Computed values

monoclinic tantalum nickel telluride TaNi$_{2}$Te$_{3}$ in P2$_{1}$/m
functional: r2SCAN+rVV10
L* (CIELAB colour): 71
color coordinate a*: 2
CIE b*: -2
CIELAB chroma: 3

monoclinic LiBO$_{2}$ in P2$_{1}$/c
functional: r2SCAN meta-GGA
mean atoms-in-molecules (AIM) charge on Li: 0.90 e
mean atoms-in-molecules (AIM) charge on B: 2.42 e
mean atoms-in-molecules (AIM) charge on O: -1.66 e

tetragonal Ac$_{3}$O$_{4}$I in P4/mmm
functional: r2SCAN meta-GGA
phonon contribution to the Helmholtz free energy (T = 50 K): 40 meV per atom
phonon contribution to the Helmholtz free energy (T = 100 K): 36 meV per atom
phonon contribution to the Helmholtz free energy (T = 200 K): 17 meV per atom
phonon contribution to the Helmholtz free energy (T = 298 K): -12 meV per atom
phonon contribution to the Helmholtz free energy (T = 600 K): -140 meV per atom
phonon contribution to the Helmholtz free energy (T = 1000 K): -369 meV per atom

hexagonal strontium tantalum oxide SrTa$_{4}$O$_{11}$ in P6$_{3}$22
functional: r2SCAN meta-GGA
NLO coefficient d$_{powder}$: 0.00 pm/V
maximum second-order NLO coefficient d for co-polarized fundamental and SH waves: 0.00 pm/V

tetragonal copper zinc sulfide CuZnS$_{2}$ in P$\bar{4}$m2
functional: r2SCAN meta-GGA
average Bader volume of Cu: 13.0 Å³
average Bader volume of Zn: 12.8 Å³
average Bader volume of S: 23.9 Å³

orthorhombic lead dysprosium copper selenide PbDyCuSe$_{3}$ in Pnma
functional: r2SCAN meta-GGA
average Bader volume of Pb: 24.8 Å³
average Bader volume of Dy: 16.1 Å³
average Bader volume of Cu: 14.2 Å³
average Bader volume of Se: 30.2 Å³

Hf$_{2}$AlN MAX phase
functional: DFT (PBEsol)
heat of formation: -1.2 eV atom⁻¹

monoclinic BaPa(PO$_{4}$)$_{2}$ in C2/c
functional: r2SCAN shifted to the HSE06 gap
refractive index extrapolated to infinite wavelength: 1.74
optical permittivity ε$_{opt}$: 3.02
index of refraction n for 589 nm light: 1.76
birefringence Δn at long wavelengths: 0.027
birefringence value (Δn) at λ = 589 nm: 0.029
constringence: 62

orthorhombic Li$_{3}$FeF$_{6}$
functional: r2SCAN+U
m*$_{DOS}$ (electrons): 30 m₀
effective density of states in the conduction band at 300 K: 4.2e+21 per cm³
energy of the next same-spin conduction band above the lowest conduction band: 0.00 eV
energy distance to the bottom of the conduction band of opposite spin: 3.93 eV
valence-band hole effective mass: 26 m₀
density of states effective mass of holes: 14 m₀

tetragonal barium magnesium antimonide BaMg$_{2}$Sb$_{2}$ in I4/mmm, absolute temperature 300 K
functional: r2SCAN+rVV10
size of cubic forces relative to harmonic forces in per cent for classical thermal motion: 20
percentage share of four-phonon interactions in the scattering of heat-conducting phonons: 16
percent of lattice heat conduction due to interband phonon tunneling: 3

orthorhombic intermetallic La$_{5}$NiGa$_{2}$ in Pbam
functional: r2SCAN meta-GGA
volume: 29 A^3/atom

orthorhombic magnesium palladium arsenide MgPd$_{14}$As in Amm2
functional: r2SCAN meta-GGA
(ρλ)_max (worst transport axis): 16.2 ×10⁻¹⁶ Ω m²

monoclinic Ba$_{5}$Bi$_{2}$O$_{9}$(O$_{2}$) in C2
functional: r2SCAN shifted to the HSE06 gap
n$_{b}$(589 nm): 2.01
refractive index at 589 nm in a direction 8° from the a axis: 2.03
refractive index (589 nm, nearly ⊥ ab plane): 2.06

triclinic C$_{14}$H$_{13}$Ag$_{2}$NO$_{5}$P$_{2}$ in P$\bar{1}$
functional: r2SCAN+rVV10
K/G: 3.13
P-wave velocity V$_{P}$: 2.91 km/s
S-wave velocity V$_{S}$: 1.38 km/s
Debye velocity: 1.55 km/s
Debye temperature T$_{D}$: 209 K
lower limit of lattice thermal conductivity: 0.65 W m⁻¹ K⁻¹

cubic potassium boride KB$_{6}$ in Pm$\bar{3}$m
functional: r2SCAN meta-GGA
crystal density: 2.31 g cm⁻³
formation energy with respect to competing phases: -8 meV per atom
cohesive energy (E$_{coh}$): 5.51 eV atom⁻¹
DOS(E$_{F}$): 0.17 per eV per atom
observed: density = 2.28 g/cm³ (cubic, theoretical density)

trigonal intermetallic Zn$_{4}$GaAl$_{7}$ in P$\bar{3}$m1
functional: r2SCAN meta-GGA
reflectance (λ = 450 nm): 88 %
reflectance (λ = 550 nm): 86 %
reflectance (λ = 633 nm): 85 %
reflectance (λ = 650 nm): 85 %

Al$_{0.46}$Ti$_{0.24}$Mg$_{0.15}$Si$_{0.15}$O$_{x}$ glass
functional: r2SCAN+rVV10
remark: a learned potential made the glass
mass per unit volume: 3.221 g cm⁻³
E-modulus: 125.514 GPa
average cation coordination number: 4.706
mean nearest-neighbour bond distance: 1.857 Å
ΔE$_{form}$: -3.161 eV atom⁻¹

tetragonal nickel iridium gallium silicide Ni$_{4}$Ir$_{2}$GaSi in P$\bar{4}$m2
functional: r2SCAN meta-GGA
real permittivity ε′ at 633 nm: -4.1
ε$_{2}$ at 633 nm: 28

monoclinic rubidium gadolinium iodide Rb$_{3}$GdI$_{6}$ in C2
functional: r2SCAN+rVV10
local magnetic moment on Gd: 7.01 μB

sulvanite Cu$_{3}$NbTe$_{4}$ in P$\bar{4}$3m
functional: HSE06 with spin–orbit coupling
σ/τ (undoped, 900 K): 0.0019 ×10¹⁸ per Ω m s

Nb2Re2S7Te in Pm, +1.5% uniaxial strain along [010], other dimensions held
functional: HSE06+D3
theoretical lowest direct bandgap: 1.550 eV
strain energy: 3.153 meV per atom
uniaxial stress (tension positive): 3.127 GPa

tetragonal zirconium titanium platinum nitride Zr$_{2}$TiPtN in P4/mmm
functional: r2SCAN meta-GGA
unscreened intraband plasma energy: 3.86 eV
smallest eigenvalue of the unscreened plasma frequency tensor: 3.78 eV
energy of the lowest-lying plasmon: 13.08 eV
opaque-surface solar absorptance α$_{sol}$: 46 %
fraction of daylight transmitted by a 10-nm-thick film: 27 %
hyperbolic bandwidth: 0.00 eV

orthorhombic lanthanum yttrium magnesium oxide LaYMgO$_{4}$ in Pnma
functional: r2SCAN+rVV10
crystal density: 4.88 g cm⁻³
formation energy with respect to competing phases: 81 meV per atom
cohesive energy (E$_{coh}$): 6.63 eV atom⁻¹

tetragonal barium zinc gallium germanide BaZnGaGe$_{2}$ in I$\bar{4}$m2
functional: r2SCAN meta-GGA
ε″ (interband, 3 eV): 19
ε″ (interband, 5 eV): 6.8

CoSi in Immm
functional: r2SCAN meta-GGA
remark: without LO-TO splitting
highest phonon wavenumber at q = 0 (without LO–TO splitting): 533 1/cm
observed: CoSi (B20 cubic, P213): highest zone-centre phonon = 423.4 cm⁻¹ (single crystal, 40 K, inelastic neutron scattering)

monoclinic Y$_{4}$PSbBi$_{2}$ in P2/m
functional: PET-MAD-S 1.6 (machine-learned potential)
K$_{0}$: 58 GPa

GeTe(110) [Fm$\bar{3}$m]/SiO$_{2}$(100) [P4$_{1}$2$_{1}$2] stack
functional: r2SCAN+rVV10
smallest cross-interface atomic separation: 1.81 Å

Mn2As2O7 in C2/m, spins alternating (001) planes
functional: optPBE-vdW
maximum local spin moment: 4.474 μB

monoclinic calcium iridium nickel oxide Ca$_{2}$IrNiO$_{6}$ in C2/m, ruthenium replacing iridium (Ru$_{Ir}$), substitution level 1/4
functional: DFT (PBEsol)
remark: doubtful
substitution energy: -1.0 eV

ZrV2Al4 in I4/mmm
functional: r2SCAN meta-GGA
L* (CIELAB colour): 78
color coordinate a*: -5
CIE b*: 6
CIELAB chroma: 8

α-ThSi2-type LaSi$_{2}$(101) slab, outermost layer La, subsurface Si
functional: r2SCAN meta-GGA
isotropic surface stress f (tensile positive): 0.9 N/m

monoclinic cesium magnesium tin telluride Cs$_{2}$Mg$_{2}$SnTe$_{4}$ in C2/m
functional: r2SCAN+rVV10 shifted to the HSE06 gap
theoretical energy difference ΔE (absorption onset minus band gap): 0.61 eV
optical absorption edge at 10 μm⁻¹ (direct transitions only): 2.87 eV
α at 589 nm (direct transitions only): 0.097 per μm
η$_{max}$ of an ideal 0.5 μm thick solar cell (direct transitions only): 11.7 %